DFT results

With r²SCAN, we obtain for trigonal Mn-Ni-Zn compound Mn2Ni4Zn3 (space group P-3m1) a formation energy of -0.2 eV atom⁻¹.
With r²SCAN, we obtain for orthorhombic Sr-Ir-Zn compound SrIr2Zn5 (space group Immm) a formation energy of -0.3 eV atom⁻¹.
With r²SCAN, we obtain for rhombohedral K2ZrB2O6 (space group R-3m) a formation energy of -2.8 eV atom⁻¹.
Calculations on orthorhombic vanadium nickel boride (VNiB) (space group Cmcm) with r²SCAN yield a formation energy of -0.6 eV atom⁻¹.
Calculations on monoclinic Ba-Mg-In compound Ba6MgIn2 (space group C2/m) with r²SCAN yield a formation energy of -0.3 eV atom⁻¹.
With r²SCAN, we obtain for trigonal gadolinium thulium silver oxide (GdTmAg2O4) (space group P-3m1) a formation energy of -2.5 eV atom⁻¹.
With r²SCAN, we obtain for monoclinic barium strontium copper oxide (BaSrCuO3) (space group C2/m) a formation energy of -2.2 eV atom⁻¹.
With r²SCAN, we obtain for orthorhombic Rh6La2GeB (space group Pmmn) a formation energy of -0.7 eV atom⁻¹.
Calculations on orthorhombic iridium sulfide (Ir2S3) (space group Pbcn) with GGA-PBEsol yield a formation energy of -0.5 eV atom⁻¹. In the lab, it shows a formation enthalpy of -56 kcal/mol (298 K).
Calculations on InSbSe3 (space group Cmc21) with r2SCAN+D3(BJ) yield a formation energy of -0.5 eV atom⁻¹.
With r²SCAN, we obtain for orthorhombic ordered Ba0.5Ca0.5Mg5 (space group Pmmm) a formation energy of 0.0 eV atom⁻¹.
Calculations on a randomly mixed alloy of NiMo0.25W0.75O4 (space group P2/c) with r2SCAN+U yield a formation energy of -1.9 eV atom⁻¹.
With LDA, we obtain for monoclinic niobium vanadium sulfide (Nb3VS10) (space group Pm) (remark: doubtful: it includes the strain energy of another functional's geometry) a formation energy of -0.9 eV atom⁻¹.
With r2SCAN+rVV10, we obtain for tetragonal Ru-Sn compound RuSn2 (space group I4/mcm) a formation energy of -0.1 eV atom⁻¹.
With r²SCAN, we obtain for tetragonal Sr-Pt-Ag-Zn compound Sr2Pt4AgZn3 (space group P-4m2) a formation energy of -0.7 eV atom⁻¹.
With r2SCAN+D3(BJ)-ATM, we obtain for BeZn4S3Te2 (space group R3m) a formation energy of -0.7 eV atom⁻¹.
With GGA-PBEsol, we obtain for hexagonal scandium silicide (Sc5Si3) (space group P63/mcm) a formation energy of -0.8 eV atom⁻¹. Experimentally, it has a formation enthalpy of -719.1 kJ/mol (solute-solvent drop calorimetry at 1473 K).
Calculations on K5EuMo4O16 (space group P2/m) with r²SCAN yield a formation energy of -2.4 eV atom⁻¹.
With GGA-PBEsol, we obtain for tetragonal strontium iridium zinc carbide (Sr2IrZnC) (space group P4/mmm) a formation energy of -0.1 eV atom⁻¹.
With r2SCAN+D3(BJ)-ATM, we obtain for rhombohedral GaIn6P4As3 (space group R3m) a formation energy of -0.4 eV atom⁻¹.
With r2SCAN+rVV10, we obtain for monoclinic GeSiB23As23 (space group Cm) a formation energy of -0.1 eV atom⁻¹.
With LDA, we obtain for cubic Laves phase Ir2Ho a formation energy of -0.8 eV atom⁻¹.
With r²SCAN, we obtain for tetragonal sodium zinc nickel oxide (Na2ZnNiO4) (space group P4122) a formation energy of -1.4 eV atom⁻¹.
With r²SCAN, we obtain for Rb3Li2MgF9 (space group P-3m1) a formation energy of -2.8 eV atom⁻¹.